Calculated properties

crystal  symmetry  method  result  measured
Ag2Cr2S6Si  C2/m, no. 12  r2SCAN meta-GGA  elastic stiffness C11 141 GPa; elastic stiffness C12 34.3 GPa; elastic stiffness C13 37.1 GPa; elastic stiffness C22 118 GPa; elastic stiffness C23 11.0 GPa; elastic stiffness C33 162 GPa  -
PtSnSb  P2/m  r2SCAN meta-GGA  elastic stiffness C46 0.0 GPa  -
Ru5Ta6V  Cmmm, no. 65  r2SCAN meta-GGA  elastic stiffness C44 89.4 GPa; elastic stiffness C55 92.7 GPa; elastic stiffness C66 108 GPa  -
Ga12PdTb4  Im-3m, no. 229  r2SCAN meta-GGA  elastic stiffness C11 164 GPa; elastic stiffness C12 48.7 GPa; elastic stiffness C44 61.5 GPa  -
PdCuAu  I4mm  r2SCAN meta-GGA  elastic stiffness C11 198 GPa; elastic stiffness C12 142 GPa; elastic stiffness C13 162 GPa; elastic stiffness C33 181 GPa; elastic stiffness C44 86.0 GPa; elastic stiffness C66 63.0 GPa  -
HfSiZr  Fmmm, no. 69  r2SCAN meta-GGA  elastic stiffness C11 270 GPa; elastic stiffness C12 78.3 GPa; elastic stiffness C13 77.2 GPa; elastic stiffness C22 250 GPa; elastic stiffness C23 78.3 GPa; elastic stiffness C33 270 GPa  -
AsSe2  C2/m, no. 12  r2SCAN+rVV10  elastic stiffness C46 -4.0 GPa  -
ScPd6Sn2  C2/m  r2SCAN meta-GGA  elastic stiffness C46 3.4 GPa  -
AlMnRuV  F-43m, no. 216  r2SCAN meta-GGA  elastic stiffness C11 270 GPa; elastic stiffness C12 106 GPa; elastic stiffness C44 127 GPa  -
Th2Au  I4/mcm  r2SCAN meta-GGA  elastic stiffness C11 137 GPa; elastic stiffness C12 73.0 GPa; elastic stiffness C13 64.2 GPa; elastic stiffness C33 95.5 GPa; elastic stiffness C44 30.8 GPa; elastic stiffness C66 12.7 GPa  -
In2O7Ti2  C2/m, no. 12  r2SCAN meta-GGA  elastic stiffness C44 42.9 GPa; elastic stiffness C55 51.1 GPa; elastic stiffness C66 47.7 GPa; elastic stiffness C15 2.8 GPa; elastic stiffness C25 21.7 GPa; elastic stiffness C35 -1.8 GPa  -
Ir3Sc2Y  P4/mmm, no. 123  r2SCAN meta-GGA  elastic stiffness C11 246 GPa; elastic stiffness C12 90.5 GPa; elastic stiffness C13 145 GPa; elastic stiffness C33 229 GPa; elastic stiffness C44 73.6 GPa; elastic stiffness C66 70.8 GPa  -
Cu2GaInTe4  I-42m, no. 121  r2SCAN+rVV10  elastic stiffness C11 75.4 GPa; elastic stiffness C12 45.0 GPa; elastic stiffness C13 44.8 GPa; elastic stiffness C33 75.5 GPa; elastic stiffness C44 33.4 GPa; elastic stiffness C66 33.8 GPa  -
InTeBr  P21/c  r2SCAN+rVV10  elastic stiffness C11 21.6 GPa; elastic stiffness C12 9.6 GPa; elastic stiffness C13 10.9 GPa; elastic stiffness C22 45.9 GPa; elastic stiffness C23 15.6 GPa; elastic stiffness C33 33.8 GPa  -
CrS8Ti3  R-3m, no. 166  r2SCAN+rVV10  elastic stiffness C11 126 GPa; elastic stiffness C12 26.9 GPa; elastic stiffness C13 22.4 GPa; elastic stiffness C33 31.3 GPa; elastic stiffness C44 4.4 GPa; elastic stiffness C14 0.6 GPa  -
Ca2CdP2  Cmc21, no. 36  r2SCAN meta-GGA  elastic stiffness C11 129 GPa; elastic stiffness C12 35.1 GPa; elastic stiffness C13 30.3 GPa; elastic stiffness C22 96.9 GPa; elastic stiffness C23 36.1 GPa; elastic stiffness C33 65.9 GPa  -
AsS2  P-1, no. 2  r2SCAN+rVV10  elastic stiffness C24 1.3 GPa; elastic stiffness C25 -1.1 GPa; elastic stiffness C26 -2.7 GPa; elastic stiffness C34 7.9 GPa; elastic stiffness C35 8.7 GPa; elastic stiffness C36 7.3 GPa  -
Ba2La2Mn4O11  Cmmm, no. 65  r2SCAN+U  elastic stiffness C11 238 GPa; elastic stiffness C12 74.8 GPa; elastic stiffness C13 111 GPa; elastic stiffness C22 250 GPa; elastic stiffness C23 92.0 GPa; elastic stiffness C33 283 GPa  -
IrTi3Zr2  R-3m, no. 166  r2SCAN meta-GGA  elastic stiffness C11 217 GPa; elastic stiffness C12 84.6 GPa; elastic stiffness C13 109 GPa; elastic stiffness C33 244 GPa; elastic stiffness C44 52.4 GPa; elastic stiffness C14 15.2 GPa  -
K2Se3  Cmc21  r2SCAN+rVV10  elastic stiffness C11 44.9 GPa; elastic stiffness C12 14.5 GPa; elastic stiffness C13 10.7 GPa; elastic stiffness C22 30.6 GPa; elastic stiffness C23 11.9 GPa; elastic stiffness C33 32.3 GPa  -
Li2ZnSnSe4  Pc  r2SCAN meta-GGA  elastic stiffness C44 17.3 GPa; elastic stiffness C55 15.8 GPa; elastic stiffness C66 13.2 GPa; elastic stiffness C15 -0.2 GPa; elastic stiffness C25 0.0 GPa; elastic stiffness C35 0.4 GPa  -
PPt3Sr4  Pmm2, no. 25  r2SCAN meta-GGA  elastic stiffness C11 114 GPa; elastic stiffness C12 26.0 GPa; elastic stiffness C13 35.8 GPa; elastic stiffness C22 81.5 GPa; elastic stiffness C23 35.1 GPa; elastic stiffness C33 73.9 GPa  -
cuspidine-type F2O7Si2Sr4  -  r2SCAN meta-GGA  elastic stiffness C11 143 GPa; elastic stiffness C12 59.5 GPa; elastic stiffness C13 47.0 GPa; elastic stiffness C22 130 GPa; elastic stiffness C23 48.2 GPa; elastic stiffness C33 127 GPa  -
AlCLaRu2  Cmcm, no. 63  r2SCAN meta-GGA  elastic stiffness C11 197 GPa; elastic stiffness C12 93.5 GPa; elastic stiffness C13 130 GPa; elastic stiffness C22 241 GPa; elastic stiffness C23 104 GPa; elastic stiffness C33 216 GPa  -
VMoO5  P4/n  r2SCAN+U+rVV10  elastic stiffness C11 137 GPa; elastic stiffness C12 -12.2 GPa; elastic stiffness C13 23.7 GPa; elastic stiffness C33 36.4 GPa; elastic stiffness C44 37.8 GPa; elastic stiffness C66 44.7 GPa  -
cubic perovskite F3KZn  -  r2SCAN meta-GGA  elastic stiffness C11 145 GPa; elastic stiffness C12 54.7 GPa; elastic stiffness C44 36.9 GPa  C11 = 134.5 GPa, C12 = 52.7 GPa, C44 = 38.1 GPa
InMg8Pd2  C2/m, no. 12  r2SCAN meta-GGA  elastic stiffness C11 69.4 GPa; elastic stiffness C12 28.1 GPa; elastic stiffness C13 38.0 GPa; elastic stiffness C22 102 GPa; elastic stiffness C23 47.2 GPa; elastic stiffness C33 96.8 GPa  -
BiPTe2Y4  P2/m, no. 10  r2SCAN+rVV10  elastic stiffness C44 59.0 GPa; elastic stiffness C55 54.2 GPa; elastic stiffness C66 43.8 GPa; elastic stiffness C15 -18.5 GPa; elastic stiffness C25 19.8 GPa; elastic stiffness C35 -1.4 GPa  -
Ag3Ga2Zn2  C2/m, no. 12  r2SCAN meta-GGA  elastic stiffness C44 25.9 GPa; elastic stiffness C55 36.3 GPa; elastic stiffness C66 18.0 GPa; elastic stiffness C15 12.3 GPa; elastic stiffness C25 1.8 GPa; elastic stiffness C35 -2.4 GPa  -
Sc3GeTe2  C2/c  r2SCAN meta-GGA  elastic stiffness C46 15.3 GPa  -
CuNi2Sb  Fm-3m, no. 225  r2SCAN meta-GGA  elastic stiffness C11 174 GPa; elastic stiffness C12 166 GPa; elastic stiffness C44 88.0 GPa  -
C21H28Cl6O3  P1, no. 1  r2SCAN+rVV10  elastic stiffness C44 8.0 GPa; elastic stiffness C55 8.5 GPa; elastic stiffness C66 5.8 GPa; elastic stiffness C14 2.1 GPa; elastic stiffness C15 3.5 GPa; elastic stiffness C16 2.0 GPa  -